C16H10BrNO4 [P-1] / hybrid DFT (HSE06) / calculated least direct gap 2.74 eV / calculated band gap with spin-orbit coupling 2.73 eV
cubic Ba2BiTaO6 [Fm-3m] / GW (G0W0@r2SCAN) / calculated least direct gap 4.10 eV / quasiparticle weight at valence top 0.78 / quasiparticle weight at conduction bottom 0.81 / calculated band gap with spin-orbit coupling 3.42 eV / calculated least direct gap with spin-orbit coupling 3.42 eV [lab value: Ba2BiTaO6 (R-3): band gap 3.2 eV (film, 40 nm, optical absorption)]
Th2TiN4 [Cmce] / hybrid DFT (HSE06) / calculated least direct gap 1.19 eV / calculated band gap with spin-orbit coupling 1.10 eV / calculated least direct gap with spin-orbit coupling 1.10 eV
CoSc2RhTe2 [Pm] / DFT (r2SCAN) / calculated least direct gap 0.91 eV / calculated band gap with spin-orbit coupling 0.77 eV
thallium bismuth sulfide (TlBiS2) [R-3m] / hybrid DFT (HSE06) / calculated least direct gap 0.99 eV [lab value: band gap 0.4 eV]
Cd2Sn2GeTe3SeS [P3m1] / r2SCANh / calculated least direct gap 1.09 eV / calculated band gap with spin-orbit coupling 0.93 eV / density 5.75 g/cm³ / energy above competing phases 54 meV/atom
BaTeSe [Cc] / hybrid DFT (HSE06) / calculated least direct gap 1.33 eV / calculated band gap with spin-orbit coupling 1.15 eV
CuPd3O6 [Cmmm] / hybrid DFT (HSE06) / calculated least direct gap 0.78 eV